α-NiS in P63/mmc (double counting: following, kelvin: 600) was studied in PBEsol+DMFT at 600 K, paramagnetic, where its DMFT gap in the paramagnetic phase equals 0.0 eV, its m*/m_DFT from DMFT equals 1.60, its coefficient of the T-linear electronic heat capacity per formula unit in DMFT equals 4.6 mJ/(mol K²), its largest PM-state long-lived site magnetic moment along one axis calculated with DMFT equals 0.20 μ_B and its maximum root-mean-square z component of the instantaneous local moment in DMFT equals 1.11 μ_B. In the lab, NiS (hexagonal NiAs-type, low-temperature phase, P63/mmc) shows a band gap of 0.15 eV (single crystal, optical reflectivity). In the lab, NiS (nickel arsenide structure, P63/mmc) shows a Sommerfeld coefficient of 7.12 mJ/(mol K²) (metallic phase stabilised by non-stoichiometry).
Ni (nickel) in Fm-3m (u: 7.7, double counting: fixed, bands: pbesol, kelvin: 600) was studied in PBEsol+DMFT at 600 K with U = 7.7 eV and a fixed double counting, paramagnetic, where its DMFT gap in the paramagnetic phase equals 0.0 eV, its m*/m_DFT from DMFT equals 2.05, its coefficient of the T-linear electronic heat capacity per formula unit in DMFT equals 20.3 mJ/(mol K²), its largest PM-state long-lived site magnetic moment along one axis calculated with DMFT equals 0.30 μ_B and its maximum root-mean-square z component of the instantaneous local moment in DMFT equals 1.04 μ_B. In the lab, Ni (Fm-3m) shows a band gap of 0 eV (a metal, no gap) and a Sommerfeld coefficient of 7.3 mJ/(mol K²) (approximate, below 5 K).
B20 manganese monosilicide was studied in PBEsol+DMFT at 600 K with a fixed double counting, paramagnetic, where its DMFT gap in the paramagnetic phase equals 0.0 eV, its m*/m_DFT from DMFT equals 2.05, its coefficient of the T-linear electronic heat capacity per formula unit in DMFT equals 13.3 mJ/(mol K²), its maximum root-mean-square z component of the instantaneous local moment in DMFT equals 2.05 μ_B and its largest PM-state long-lived site magnetic moment along one axis calculated with DMFT equals 0.81 μ_B. In experiments on it, the band gap is 0 eV (a metal, no gap) and the Sommerfeld coefficient is 36.4 mJ/(mol K²) (heat capacity).
Within PBEsol+DMFT at 600 K with a fixed double counting, paramagnetic, Co3B (tricobalt boride) in Cmcm (double counting: fixed, kelvin: 600) is found to have a DMFT gap in the paramagnetic phase of 0.0 eV, a m*/m_DFT from DMFT of 2.00, a coefficient of the T-linear electronic heat capacity per formula unit in DMFT of 47.1 mJ/(mol K²), a largest PM-state long-lived site magnetic moment along one axis calculated with DMFT of 0.60 μ_B and a maximum root-mean-square z component of the instantaneous local moment in DMFT of 1.55 μ_B. Experimentally, Co3B (Pnma) has a band gap of 0 eV (a metal, no gap) and a Sommerfeld coefficient of 21.148 mJ/(mol K²).
NiPt in Pmma (double counting: fixed, bands: pbesol, kelvin: 600) was studied in PBEsol+DMFT at 600 K with a fixed double counting, paramagnetic, where its DMFT gap in the paramagnetic phase equals 0.0 eV, its m*/m_DFT from DMFT equals 1.59, its coefficient of the T-linear electronic heat capacity per formula unit in DMFT equals 16.6 mJ/(mol K²), its largest PM-state long-lived site magnetic moment along one axis calculated with DMFT equals 0.35 μ_B and its maximum root-mean-square z component of the instantaneous local moment in DMFT equals 1.07 μ_B. Experimentally, Pt0.5Ni0.5 (alloy, disordered fcc, Fm-3m) has a band gap of 0 eV (a metal, no gap) and a Sommerfeld coefficient of 12.81 mJ/(mol K²) (polycrystal, disordered, low-temperature specific heat).
Within PBEsol+DMFT at 300 K with a fixed double counting, paramagnetic, hexagonal iron germanide in P6/mmm (double counting: fixed, bands: pbesol, kelvin: 300) is found to have a DMFT gap in the paramagnetic phase of 0.0 eV, a m*/m_DFT from DMFT of 4.11, a coefficient of the T-linear electronic heat capacity per formula unit in DMFT of 70.0 mJ/(mol K²), a largest PM-state long-lived site magnetic moment along one axis calculated with DMFT of 1.06 μ_B and a maximum root-mean-square z component of the instantaneous local moment in DMFT of 2.01 μ_B. Experimentally, it has a band gap of 0 eV (hexagonal kagome (CoSn type), metallic, no gap). Experimentally, FeGe (P213) has a Sommerfeld coefficient of 10.6 mJ/(mol K²) (at low temperatures, from the heat capacity, on single crystals).
C54 TiSi2 in Fddd (double counting: fixed, bands: r2scan, kelvin: 600) was studied in r2SCAN+DMFT at 600 K with a fixed double counting, paramagnetic, where its DMFT gap in the paramagnetic phase equals 0.0 eV, its m*/m_DFT from DMFT equals 1.10, its coefficient of the T-linear electronic heat capacity per formula unit in DMFT equals 2.6 mJ/(mol K²), its largest PM-state long-lived site magnetic moment along one axis calculated with DMFT equals 0.00 μ_B and its maximum root-mean-square z component of the instantaneous local moment in DMFT equals 1.63 μ_B. Experiment gives TiSi2 (Fddd) a band gap of 0 eV (a metal, no gap). Experiment gives TiSi2 (face-centred orthorhombic, Fddd) a Sommerfeld coefficient of 3.36 mJ/(mol K²) (single crystal, low-temperature heat capacity).
Within PBEsol+DMFT at 600 K with a fixed double counting, paramagnetic, MgCu4Sn-type LaMgNi4 is found to have a DMFT gap in the paramagnetic phase of 0.0 eV, a m*/m_DFT from DMFT of 1.53, a coefficient of the T-linear electronic heat capacity per formula unit in DMFT of 17.3 mJ/(mol K²), a maximum root-mean-square z component of the instantaneous local moment in DMFT of 1.00 μ_B and a largest PM-state long-lived site magnetic moment along one axis calculated with DMFT of 0.12 μ_B. Measurements on LaMgNi4 (F-43m) find a band gap of 0 eV (a metal, no gap) and a Sommerfeld coefficient of 19.02 mJ/(mol K²) (with a slight excess of Mg, by thermal relaxation calorimetry, on a single crystal).
Within r2SCAN+DMFT at 600 K with a fixed double counting, paramagnetic, CrB2 (chromium diboride) in P6_3/mmc (double counting: fixed, bands: r2scan, kelvin: 600) is found to have a DMFT gap in the paramagnetic phase of 0.0 eV, a m*/m_DFT from DMFT of 1.24, a coefficient of the T-linear electronic heat capacity per formula unit in DMFT of 3.0 mJ/(mol K²), a largest PM-state long-lived site magnetic moment along one axis calculated with DMFT of 0.17 μ_B and a maximum root-mean-square z component of the instantaneous local moment in DMFT of 1.85 μ_B. Experiment gives CrB2 (P6/mmm) a band gap of 0 eV (a metal, no gap) and a Sommerfeld coefficient of 13.59 mJ/(mol K²).
Within r2SCAN+DMFT at 600 K with a fixed double counting, paramagnetic, CoSi (cobalt monosilicide) in C2/m is found to have a DMFT gap in the paramagnetic phase of 0.0 eV, a m*/m_DFT from DMFT of 1.26, a coefficient of the T-linear electronic heat capacity per formula unit in DMFT of 2.5 mJ/(mol K²), a maximum root-mean-square z component of the instantaneous local moment in DMFT of 1.30 μ_B and a largest PM-state long-lived site magnetic moment along one axis calculated with DMFT of 0.09 μ_B. As measured, CoSi (P213) has a Sommerfeld coefficient of 1.3 mJ/(mol K²).
YFe2Ge2 in I4/mmm (double counting: fixed, bands: pbesol, kelvin: 600) was studied in PBEsol+DMFT at 600 K with a fixed double counting, paramagnetic, where its DMFT gap in the paramagnetic phase equals 0.0 eV, its m*/m_DFT from DMFT equals 3.38, its coefficient of the T-linear electronic heat capacity per formula unit in DMFT equals 57.7 mJ/(mol K²), its largest PM-state long-lived site magnetic moment along one axis calculated with DMFT equals 1.59 μ_B and its maximum root-mean-square z component of the instantaneous local moment in DMFT equals 2.24 μ_B. When YFe2Ge2 (I4/mmm) is measured, the band gap is 0 eV (a metal, no gap) and the Sommerfeld coefficient is 100 mJ/(mol K²) (roughly).
Within PBEsol+DMFT at 600 K with a fixed double counting, paramagnetic, Rh4Cu in R-3m is found to have a DMFT gap in the paramagnetic phase of 0.0 eV, a m*/m_DFT from DMFT of 1.22, a coefficient of the T-linear electronic heat capacity per formula unit in DMFT of 15.9 mJ/(mol K²), a maximum root-mean-square z component of the instantaneous local moment in DMFT of 1.31 μ_B and a largest PM-state long-lived site magnetic moment along one axis calculated with DMFT of 0.14 μ_B. In the lab, Rh0.8Cu0.2 (alloy, Fm-3m) shows a Sommerfeld coefficient of 2.7 mJ/(mol K²) (low-temperature heat capacity).
CeFe4Sb12 skutterudite was studied in r2SCAN+DMFT at 600 K with a fixed double counting and no 4f levels on trivalent Ce, paramagnetic, where its DMFT gap in the paramagnetic phase equals 0.0 eV, its DMFT instantaneous local magnetic moment equals 1.646 μ_B, its m*/m_DFT from DMFT equals 1.46, its DMFT persistent local moment equals 0.36 μ_B and its coefficient of the T-linear electronic heat capacity per formula unit in DMFT equals 44.4 mJ/(mol K²). Experimentally, it has a Sommerfeld coefficient of 63.8 mJ/(mol K²) (filled skutterudite).
Nb5Se4 in I4/m was studied in r2SCAN+DMFT at 600 K with a fixed double counting, paramagnetic, where its DMFT gap in the paramagnetic phase equals 0.0 eV, its m*/m_DFT from DMFT equals 1.12, its coefficient of the T-linear electronic heat capacity per formula unit in DMFT equals 12.2 mJ/(mol K²), its maximum root-mean-square z component of the instantaneous local moment in DMFT equals 1.68 μ_B and its largest PM-state long-lived site magnetic moment along one axis calculated with DMFT equals 0.12 μ_B. In experiments on it, the band gap is 0 eV (a metal, no gap) and the Sommerfeld coefficient is 18.09 mJ/(mol K²) (at a low temperature, by heat capacity, on a polycrystal).
Within PBEsol+DMFT at 600 K with a fixed double counting, paramagnetic, SrFe4Sb12 in Im-3 is found to have a DMFT gap in the paramagnetic phase of 0.0 eV, a m*/m_DFT from DMFT of 1.60, a coefficient of the T-linear electronic heat capacity per formula unit in DMFT of 121.0 mJ/(mol K²), a DMFT instantaneous local magnetic moment of 1.76 μ_B and a DMFT persistent local moment of 0.70 μ_B. In the lab, it shows a band gap of 0 eV (filled skutterudite, a metal, no gap) and a Sommerfeld coefficient of 87 mJ/(mol K²) (filled skutterudite, C/T extrapolated to 0 K).
Within r2SCAN+DMFT at 600 K with a fixed double counting and no 4f levels on trivalent Ce, paramagnetic, CeFe2Al10 in Cmcm is found to have a DMFT gap in the paramagnetic phase of 0.0 eV, a DMFT instantaneous local magnetic moment of 1.651 μ_B, a m*/m_DFT from DMFT of 1.16, a DMFT persistent local moment of 0.16 μ_B and a coefficient of the T-linear electronic heat capacity per formula unit in DMFT of 10.2 mJ/(mol K²). When it is measured, the Sommerfeld coefficient is 14 mJ/(mol K²) (towards 0 K, from the heat capacity, on a polycrystal). When CeFe2Al10 (phase not stated) is measured, the optical gap is 0.06 eV (single crystal, 10 K, c-f hybridization gap, from shoulder or peak in optical conductivity, approximate, polarized optical reflectivity).